At the PBEsol on HSE06 bands with spin–orbit coupling level, CuAu-ordered AlGaN2 in No. 115 (+2.4% (001) biaxial strain) (remark: doubtful) shows an isotropic average of the electron mobility at T = 300 K of 1057 cm²/(V s), a mean electron mobility in the plane of strain at 300 K of 1152 cm²/(V s) and a mobility of electrons along the normal to the strained plane at T = 300 K of 868.5 cm²/(V s). When Al0.5Ga0.5N (alloy, P63mc) is measured, the electron mobility is 33.6 cm²/(V s) (film, doped, 1.4e+18 carriers per cm³, 295 K, Hall mobility, van der Pauw Hall effect).